Simulation summary

With r2SCAN, we obtain for Na$_2$AuSn (F$\bar{4}$3m) a density of states within about 0.2 eV of the Fermi level of 0.348 states/eV per atom and a mean Fermi velocity of 7.690 10⁵ m/s.
Calculations on TaMo (P4/nmm) with PBE yield a density of states within about 0.2 eV of the Fermi level of 0.608 states/eV per atom and a mean Fermi velocity of 7.057 10⁵ m/s.
Calculations on rocksalt scandium(III) nitride (-2.4% uniaxial strain along [110]) with AM05 yield a density of states within about 0.2 eV of the Fermi level of 0.033 states/eV per atom, an energy relative to the unstrained cell of 8.406 meV/atom and a uniaxial stress, positive in tension of -10.07 GPa.
Calculations on scandium trialuminide (ScAl$_3$) (Pm$\bar{3}$m) (on the lattice of LiAl3) with PBE yield a density of states within about 0.2 eV of the Fermi level of 0.290 states/eV per atom and a mean Fermi velocity of 8.050 10⁵ m/s.
With LDA, we obtain for a sheet of InBiPBr (two layers, turned 180°, Bi over Br) (remark: doubtful) a density of states within about 0.2 eV of the Fermi level of 0.198 states/eV per atom.
With PBEsol, we obtain for Ti$_3$V$_2$CN$_4$ (R3m) (+5.4% shear strain between [0001] and [1-100]) a density of states within about 0.2 eV of the Fermi level of 0.482 states/eV per atom, an energy relative to the unstrained cell of 19.46 meV/atom and a shear stress of 12.87 GPa.
With r2SCAN, we obtain for ZnCu$_2$Ge (Fm$\bar{3}$m) a density of states within about 0.2 eV of the Fermi level of 0.304 states/eV per atom and a mean Fermi velocity of 8.867 10⁵ m/s.
Calculations on TiAlCu$_2$ (P4mm) (on the lattice of TiCoCu2) with optB88-vdW yield a density of states within about 0.2 eV of the Fermi level of 0.549 states/eV per atom and a mean Fermi velocity of 3.594 10⁵ m/s.
With PBEsol, we obtain for HfPt$_2$Sn (Fm$\bar{3}$m) a density of states within about 0.2 eV of the Fermi level of 0.509 states/eV per atom, a mean Fermi velocity of 6.471 10⁵ m/s, an elastic constant C11 of 169.9 GPa, an elastic constant C12 of 180.7 GPa and an elastic constant C44 of 49.42 GPa.
Calculations on RhIrAl$_2$ (P4/mmm) with LDA yield a density of states within about 0.2 eV of the Fermi level of 0.252 states/eV per atom and a mean Fermi velocity of 4.711 10⁵ m/s.
Calculations on tantalum heminitride (Ta$_2$N) (I4$_1$/amd) with PBE yield a density of states within about 0.2 eV of the Fermi level of 0.388 states/eV per atom.
With PBE, we obtain for the (100) facet of ordered NiGe$_{0.5}$Si$_{0.5}$ (Pmn2$_1$) (3.4 Å film) a density of states within about 0.2 eV of the Fermi level of 0.690 states/eV per atom.
With MS2, we obtain for B2 RuAl (Pm-3m) (at 6 GPa) a density of states within about 0.2 eV of the Fermi level of 0.744 states/eV per atom and a mean Fermi velocity of 5.812 10⁵ m/s.
With revPBE, we obtain for anti-NiAs-type niobium(III) nitride (+2.4% biaxial strain in the (0001) plane) a density of states within about 0.2 eV of the Fermi level of 0.237 states/eV per atom and a mean Fermi velocity of 4.811 10⁵ m/s.
Calculations on HfZrCSi (P4/mmm) with PBE+SOC yield a density of states within about 0.2 eV of the Fermi level of 0.182 states/eV per atom and a mean Fermi velocity of 4.076 10⁵ m/s.
Calculations on rocksalt scandium monoantimonide (Fm$\bar{3}$m) with r2SCAN yield a density of states within about 0.2 eV of the Fermi level of 0.146 states/eV per atom, a shear modulus (Hill average) of 40.97 GPa, a Young's modulus (Hill average) of 103.0 GPa, an elastic constant C11 of 160.4 GPa, an elastic constant C12 of 25.72 GPa and an elastic constant C44 of 29.03 GPa.
Calculations on WRu$_2$Al (Fm$\bar{3}$m) with PBEsol yield a density of states within about 0.2 eV of the Fermi level of 1.144 states/eV per atom, a mean Fermi velocity of 2.426 10⁵ m/s, a shear modulus (Hill average) of 57.70 GPa, a Young's modulus (Hill average) of 162.0 GPa, an elastic constant C11 of 300.3 GPa and an elastic constant C12 of 269.4 GPa.
With PBE, we obtain for Zr$_2$CB (P$\bar{3}$m1) (on the lattice of Zr2CN) a density of states within about 0.2 eV of the Fermi level of 0.465 states/eV per atom and a mean Fermi velocity of 4.445 10⁵ m/s.
With PBE, we obtain for aluminium (Al) (+1% biaxial strain in the (110) plane) a density of states within about 0.2 eV of the Fermi level of 0.405 states/eV per atom, a mean Fermi velocity of 14.43 10⁵ m/s, a Drude plasma energy (mean over directions) of 12.40 eV and a resistivity times mean free path, ρλ (mean over directions) of 5.075 10⁻¹⁶ Ω m². Measurements on unstrained Al (Fm-3m) find a plasma energy of 15.3 eV (Drude fit to optical data) and a product of resistivity and mean free path of 7.6 10⁻¹⁶ Ω m² (single crystal, by Fuchs' model, residual resistivity against thickness).
Calculations on sodium auride (NaAu) (Fd$\bar{3}$m) (on the lattice of NaIn) with r2SCAN yield a density of states within about 0.2 eV of the Fermi level of 0.341 states/eV per atom, a mean Fermi velocity of 6.262 10⁵ m/s, a Drude plasma energy (mean over directions) of 4.257 eV and a resistivity times mean free path, ρλ (mean over directions) of 20.24 10⁻¹⁶ Ω m².
With PBEsol, we obtain for L12 LaPd$_3$ a density of states within about 0.2 eV of the Fermi level of 0.236 states/eV per atom, a Drude plasma energy (mean over directions) of 4.585 eV and a resistivity times mean free path, ρλ (mean over directions) of 18.62 10⁻¹⁶ Ω m².
Calculations on kotulskite (palladium monotelluride) (+1.5% biaxial strain in the (0001) plane) with PBE yield a density of states within about 0.2 eV of the Fermi level of 0.507 states/eV per atom and a mean Fermi velocity of 6.000 10⁵ m/s.
With r2SCAN, we obtain for CsCl-type MgPd (remark: doubtful: the k-mesh, or the interpolation on it, may be too coarse) a density of states within about 0.2 eV of the Fermi level of 0.431 states/eV per atom and a mean Fermi velocity of 8.272 10⁵ m/s.
With r2SCAN, we obtain for LaRuSi3 (I4mm) a density of states within about 0.2 eV of the Fermi level of 0.350 states/eV per atom, a Drude plasma energy (mean over directions) of 4.264 eV, a Drude plasma energy (in the basal plane) of 3.841 eV, a Drude plasma energy (along c) of 5.005 eV, a resistivity times mean free path, ρλ (mean over directions) of 16.98 10⁻¹⁶ Ω m² and a resistivity times mean free path, ρλ (in the basal plane) of 20.72 10⁻¹⁶ Ω m².
With PBEsol+D3(BJ), we obtain for Ag$_2$AuGe (F$\bar{4}$3m) (on the lattice of Li2AuGe) a density of states within about 0.2 eV of the Fermi level of 0.232 states/eV per atom and a mean Fermi velocity of 9.062 10⁵ m/s.
With PBE, we obtain for Ti$_2$CuAl (P4/mmm) a density of states within about 0.2 eV of the Fermi level of 0.924 states/eV per atom.
Calculations on Zr2MoN (P63/mmc) with AM05 yield a density of states within about 0.2 eV of the Fermi level of 1.039 states/eV per atom.
With PBEsol+SOC, we obtain for CsCl-type YIr (remark: doubtful: the k-mesh, or the interpolation on it, may be too coarse) a density of states within about 0.2 eV of the Fermi level of 0.217 states/eV per atom and a mean Fermi velocity of 2.133 10⁵ m/s.
With PBE+D3(BJ), we obtain for a sheet of NbWS3Se (C2/m) (2 layers) a density of states within about 0.2 eV of the Fermi level of 0.553 states/eV per atom.
With PBEsol, we obtain for Sn3Sb2 (Pn-3m) (remark: doubtful: the k-mesh, or the interpolation on it, may be too coarse) a density of states within about 0.2 eV of the Fermi level of 0.309 states/eV per atom.
Calculations on NbSi2 (I4/mmm) (on the lattice of MoSi2) with PBEsol yield a density of states within about 0.2 eV of the Fermi level of 0.318 states/eV per atom and a mean Fermi velocity of 6.810 10⁵ m/s.
Calculations on HfTi3N4 (Cmmm) with LDA yield a density of states within about 0.2 eV of the Fermi level of 0.405 states/eV per atom.